* SrCaTi2O6 (#146): r2SCAN meta-GGA volume per atom 12.6 Å³ per atom
* IrPt (#166): MS-B86bl volume per atom 14.4 Å³ per atom
* Fr2AgPbF6 (Fm-3m): r2SCAN meta-GGA volume per atom 20.0 Å³ per atom
* La2Tm6CP6 (Fm-3m): r2SCAN meta-GGA volume per atom 24.2 Å³ per atom
* Sr4CuRh2O9 (#5): r2SCAN meta-GGA volume per atom 13.5 Å³ per atom
* Sc6BiSb3Te2 (#5): HSE06 hybrid DFT volume per atom 25.4 Å³ per atom
* Rb3Nb2AsSe11 (#9): r2SCAN+rVV10 volume per atom 29.0 Å³ per atom [observed: volume = 29.12 Å³/atom (diffraction)]
* Gd2B3C2 (#65): SevenNet-0 (machine-learned potential) volume per atom 12.5 Å³ per atom
* ScAu6Si2 (#123): r2SCAN meta-GGA volume per atom 17.5 Å³ per atom
* Cd4SnSe5 (#139), +2% strain applied along the [110] axis: DFT (PBEsol) volume per atom 23.2 Å³ per atom
* TaFeNiRu (#47): r2SCAN meta-GGA volume per atom 13.3 Å³ per atom
* Mg2NiAu4 (I4/mmm): r2SCAN meta-GGA volume per atom 17.3 Å³ per atom
* Rb2CuCrCl6 (#164), parallel (FM) spin order: DFT (PBEsol) volume per atom 24.2 Å³ per atom
* C14H14N4O6 (#2): r2SCAN+rVV10 volume per atom 8.5 Å³ per atom [observed: volume = 9.08 Å³/atom (100 K, diffraction)]
* Ga2Al2Te3SSe2 (#1): MACE-MPA-0 (machine-learned potential) volume per atom 29.2 Å³ per atom
* Ba3Mg2Cu2Bi4 (#164): vdW-DF3-opt2 volume per atom 31.7 Å³ per atom